Compound & Symmetry & System & Functional & Result & experiment \\
\hline
C1 Cl2 Pa2 & R$\bar{3}$m & - & r²SCAN+rVV10 & E above hull 0.0 meV/atom; cohesive energy of the solid 6.27 eV atom⁻¹; total density of states (TDOS) at E$_{F}$ 0.40 per eV per atom; bare Sommerfeld coefficient 4.65 mJ/(mol K²); calculated density 8.45 g/cm^3; heat of formation with spin-orbit effects included -1.479 eV atom⁻¹ & - \\
SrYIrO6 & P-31c & - & r2SCAN & E above hull 116 meV/atom; cohesive energy of the solid 5.41 eV atom⁻¹; total density of states (TDOS) at E$_{F}$ 0.50 per eV per atom; bare Sommerfeld coefficient 10.71 mJ/(mol K²); calculated density 5.69 g/cm^3; heat of formation with spin-orbit effects included -2.078 eV atom⁻¹ & - \\
TeO2 & Pbcn & - & a learned potential, harmonic, at constant volume, without any electrons' part, on a structure that the potential relaxed and DFT didn't & harmonic phonon heat capacity at 298 K calculated with a machine-learned potential 56.7 J/(mol K) & TeO2 (P41212): heat capacity 66.5 J/(mol K) (298 K) \\
Mg1 O6 Rh1 Sr2 & I4/m & - & r2SCAN & constant-volume heat capacity at 50 K 37 J/(mol K); constant-volume heat capacity at 100 K 91 J/(mol K); constant-volume heat capacity at 200 K 163 J/(mol K); constant-volume heat capacity at 298 K 199 J/(mol K); constant-volume heat capacity at 600 K 234 J/(mol K); constant-volume heat capacity at 1000 K 244 J/(mol K) & - \\
C1 Ga2 Ta3 & P4$_{1}$32 & - & r2SCAN & E above hull 50 meV/atom; cohesive energy of the solid 6.64 eV atom⁻¹; total density of states (TDOS) at E$_{F}$ 0.24 per eV per atom; bare Sommerfeld coefficient 3.36 mJ/(mol K²); calculated density 13.28 g/cm^3; heat of formation with spin-orbit effects included -0.453 eV atom⁻¹ & - \\
Ag7 Ga5 La1 & Imm2 & - & r2SCAN & E above hull 66 meV/atom; cohesive energy of the solid 3.10 eV atom⁻¹; total density of states (TDOS) at E$_{F}$ 0.30 per eV per atom; bare Sommerfeld coefficient 9.4 mJ/(mol K²); calculated density 8.79 g/cm^3 & - \\
Ca1 Ir1 O6 Sc1 & P$\bar{3}$1c & - & r2SCAN & constant-volume heat capacity at 50 K 27.0 J/(mol K); constant-volume heat capacity at 100 K 70.2 J/(mol K); constant-volume heat capacity at 200 K 136.8 J/(mol K); constant-volume heat capacity at 298 K 172.8 J/(mol K); constant-volume heat capacity at 600 K 208.8 J/(mol K); constant-volume heat capacity at 1000 K 218.7 J/(mol K) & - \\
La1 Ni2 P2 & I4/mmm & - & r2SCAN & Δ$_{SC}$ 0.72 meV; relative width of the superconducting gap distribution 70 %; London length λ$_{L}$ 58 nm; coherence length 75 nm; electronic heat capacity coefficient renormalised by electron-phonon coupling 12 mJ/(K² mol of formula units); spin-summed Fermi-level DOS 0.61 per eV per atom & Sommerfeld coefficient 7.4 mJ/(mol K²) (at low temperatures, from the heat capacity, on a polycrystal) \\
Co5 Mn6 Pt1 & Immm & - & r2SCAN & E above hull 70 meV/atom; cohesive energy of the solid 4.27 eV atom⁻¹; total density of states (TDOS) at E$_{F}$ 0.74 per eV per atom; bare Sommerfeld coefficient 20.9 mJ/(mol K²); calculated density 9.36 g/cm^3; heat of formation with spin-orbit effects included -0.214 eV atom⁻¹ & - \\
NbNi2Al8 & Immm & - & PBEsol+DMFT & electronic heat capacity coefficient 10.59 mJ/(mol K²) & - \\
Ag7 F12 Pd1 & R$\bar{3}$ & - & r2SCAN & E above hull 67 meV/atom; cohesive energy of the solid 2.98 eV atom⁻¹; total density of states (TDOS) at E$_{F}$ 0.24 per eV per atom; bare Sommerfeld coefficient 11.4 mJ/(mol K²); calculated density 6.07 g/cm^3 & - \\
Ti2GaN & R-3m & at 5 GPa & PBEsol+DMFT & electronic heat capacity coefficient 4.696 mJ/(mol K²) & - \\
Co1 Pt3 & I4/mmm & - & r2SCAN & E above hull 45 meV/atom; cohesive energy of the solid 5.53 eV atom⁻¹; total density of states (TDOS) at E$_{F}$ 1.01 per eV per atom; bare Sommerfeld coefficient 9.56 mJ/(mol K²); calculated density 18.49 g/cm^3; heat of formation with spin-orbit effects included -0.081 eV atom⁻¹ & - \\
Ga1 Rh1 & P2$_{1}$3 & - & PBEsol+DMFT & electronic heat capacity coefficient 0.804 mJ/(mol K²) & - \\
Ge1 La2 Rh2 & C2/c & - & r²SCAN, harmonic, at constant volume & molar heat capacity at constant volume at 298 K (harmonic, r²SCAN) 122.0 J/(mol K) & - \\
Li2C2 & Immm & - & r2SCAN & constant-volume heat capacity at 50 K 4.4 J/(mol K); constant-volume heat capacity at 100 K 24.0 J/(mol K); constant-volume heat capacity at 200 K 59.2 J/(mol K); constant-volume heat capacity at 298 K 74.4 J/(mol K); constant-volume heat capacity at 600 K 88.4 J/(mol K); constant-volume heat capacity at 1000 K 94.4 J/(mol K) & heat capacity 17 cal/(mol K) \\
Al1 Au1 Ca1 Sr1 & Amm2 & - & r2SCAN & E above hull 77 meV/atom; cohesive energy of the solid 3.23 eV atom⁻¹; total density of states (TDOS) at E$_{F}$ 0.80 per eV per atom; bare Sommerfeld coefficient 7.56 mJ/(mol K²); calculated density 4.98 g/cm^3; heat of formation with spin-orbit effects included -0.524 eV atom⁻¹ & - \\
Ba4 Ge1 I3 & P2/c & - & r²SCAN+rVV10 & E above hull 3 meV/atom; cohesive energy of the solid 3.65 eV atom⁻¹; total density of states (TDOS) at E$_{F}$ 0.35 per eV per atom; bare Sommerfeld coefficient 6.64 mJ/(mol K²); calculated density 4.88 g/cm^3; heat of formation with spin-orbit effects included -1.474 eV atom⁻¹ & - \\
Zr5MnRu4 & P4/mmm & - & r2SCAN & E above hull 32 meV/atom; cohesive energy of the solid 6.26 eV atom⁻¹; total density of states (TDOS) at E$_{F}$ 0.51 per eV per atom; bare Sommerfeld coefficient 12.0 mJ/(mol K²); calculated density 8.65 g/cm^3 & - \\
Ge1 Hf1 Ta1 & I4/mmm & - & r2SCAN & E above hull 9 meV/atom; cohesive energy of the solid 6.70 eV atom⁻¹; total density of states (TDOS) at E$_{F}$ 0.38 per eV per atom; bare Sommerfeld coefficient 2.73 mJ/(mol K²); calculated density 13.12 g/cm^3; heat of formation with spin-orbit effects included -0.633 eV atom⁻¹ & - \\
In2 Ir1 O6 & P4$_{2}$/mnm & - & r2SCAN & constant-volume heat capacity at 50 K 28.8 J/(mol K); constant-volume heat capacity at 100 K 72.9 J/(mol K); constant-volume heat capacity at 200 K 135.9 J/(mol K); constant-volume heat capacity at 298 K 171.0 J/(mol K); constant-volume heat capacity at 600 K 207.9 J/(mol K); constant-volume heat capacity at 1000 K 217.8 J/(mol K) & - \\
Hf4RhZn & P4/mmm & - & PBEsol+DMFT & electronic heat capacity coefficient 8.748 mJ/(mol K²) & - \\
Al2 Ca1 In2 Ir1 & Pmma & - & r2SCAN & E above hull 115 meV/atom; cohesive energy of the solid 4.15 eV atom⁻¹; total density of states (TDOS) at E$_{F}$ 0.20 per eV per atom; bare Sommerfeld coefficient 2.82 mJ/(mol K²); calculated density 6.92 g/cm^3; heat of formation with spin-orbit effects included -0.616 eV atom⁻¹ & - \\
Ga4 Sn2 Sr1 & C2/c & - & r2SCAN & E above hull 120 meV/atom; cohesive energy of the solid 3.03 eV atom⁻¹; total density of states (TDOS) at E$_{F}$ 0.23 per eV per atom; bare Sommerfeld coefficient 3.85 mJ/(mol K²); calculated density 6.15 g/cm^3; heat of formation with spin-orbit effects included -0.221 eV atom⁻¹ & - \\
Mn5Sn7 & I4mm & - & r2SCAN & E above hull 79 meV/atom; cohesive energy of the solid 3.21 eV atom⁻¹; total density of states (TDOS) at E$_{F}$ 0.50 per eV per atom; bare Sommerfeld coefficient 14.0 mJ/(mol K²); calculated density 7.20 g/cm^3; heat of formation with spin-orbit effects included 0.038 eV atom⁻¹ & - \\
Ga5 N1 Sr6 & R$\bar{3}$c & - & r2SCAN & E above hull 0.0 meV/atom; cohesive energy of the solid 3.07 eV atom⁻¹; total density of states (TDOS) at E$_{F}$ 0.59 per eV per atom; bare Sommerfeld coefficient 16.6 mJ/(mol K²); calculated density 4.45 g/cm^3 & density 4.4 g/cm³ (trigonal, calculated from X-ray cell) \\
Ca2RuO4 & Cmce & at 12 GPa & PBEsol+DMFT & electronic heat capacity coefficient 47.390 mJ/(mol K²) & - \\
Ru6GaAl5 & Immm & - & r2SCAN & E above hull 0.0 meV/atom; cohesive energy of the solid 5.53 eV atom⁻¹; total density of states (TDOS) at E$_{F}$ 0.78 per eV per atom; bare Sommerfeld coefficient 22.1 mJ/(mol K²); calculated density 8.44 g/cm^3 & - \\
As1 Fe1 Se1 & Pmn2$_{1}$ & - & r2SCAN & E above hull 50 meV/atom; cohesive energy of the solid 3.59 eV atom⁻¹; total density of states (TDOS) at E$_{F}$ 0.09 per eV per atom; bare Sommerfeld coefficient 0.60 mJ/(mol K²); calculated density 7.14 g/cm^3 & As1 Fe1 Se1 (arsenopyrite type, P21/c): density 7.24 g/cm³ (298 K, X-ray density) \\
Cl4 Cr1 Tl2 & I4/mmm & - & r²SCAN+U+rVV10 & E above hull 23 meV/atom; total density of states (TDOS) at E$_{F}$ 0.10 per eV per atom; bare Sommerfeld coefficient 1.68 mJ/(mol K²); calculated density 5.25 g/cm^3; heat of formation with spin-orbit effects included -1.185 eV atom⁻¹ & - \\
full-Heusler Fe$_{2}$TiSi & - & - & a learned potential, harmonic, on a structure that the potential relaxed and DFT didn't & first phononic band gap edge ratio from a machine-learned interatomic potential (upper/lower, 1 when there is no gap) 1; zero-point vibrational energy (ZPVE) from a machine-learning interatomic potential 53.6 meV/atom; MLIP vibrational entropy S$_{vib}$ at 298 K 78.4 J/(mol K) & - \\
Ba3Au & P4/mmm & - & r2SCAN & E above hull 41 meV/atom; cohesive energy of the solid 2.78 eV atom⁻¹; total density of states (TDOS) at E$_{F}$ 0.73 per eV per atom; bare Sommerfeld coefficient 6.88 mJ/(mol K²); calculated density 5.34 g/cm^3; heat of formation with spin-orbit effects included -0.393 eV atom⁻¹ & - \\